First-principles data

With r²SCAN+rVV10, we obtain for EuAuSb (P63/mmc) a N(EF) including spin-orbit coupling of 0.23 per eV per atom.
Calculations on SrNiRuGe2 (I-4m2) with r2SCAN yield a bulk elastic modulus of 82 GPa.
Calculations on gamma-In2S3 with r²SCAN+rVV10 yield an atomic volume of 22.7 Å^3/atom. Experiment gives In2S3 (R-3c) a volume of 21.83 Å³/atom (diffraction).
With HSE06, we obtain for the (10-4) surface of KNdGeS4 (P21) (terminated by K (out of K2Nd2Ge2) over S, a half layer of K2Nd2Ge2, 3 S, S, 3 S, KNd2Ge2 (out of K2Nd2Ge2) and 3 S, from the bulk band edges) (remark: 4f levels left out) a surface EA of 1.31 eV.
With r²SCAN+U, we obtain for MgFe2O2(BO3) (Pbam) a zz component of the Mg electric-field-gradient tensor in its principal axis system of -1.99 ×10²¹ V/m², a Mg-site field-gradient asymmetry parameter of 0.01, a Mg quadrupolar coupling constant CQ (absolute value) of 9.55 MHz, a position of the highest-frequency peak in the magnesium NQR spectrum of 2.87 MHz, a zz component of the B electric-field-gradient tensor in its principal axis system of 2.71 ×10²¹ V/m² and a B-site field-gradient asymmetry parameter of 0.05.
With r²SCAN+rVV10, we obtain for ZnSe (110) (F-43m) on top of InGaSb2 (100) (P-4m2) [zincblende (110)] an ideal work of separation of 0.347 J m⁻², a closest atomic contact across the interface of 2.57 Å and a dipole potential step across the interface of 0.329 eV.
With MS0, we obtain for AuPbBi (P3m1) (-1% biaxial strain in the (0001) plane) an atomic volume of 27.9 Å^3/atom.
Calculations on Yb2CuOsO6 (C2/m) with r²SCAN+U yield a N(EF) including spin-orbit coupling of 1.17 per eV per atom.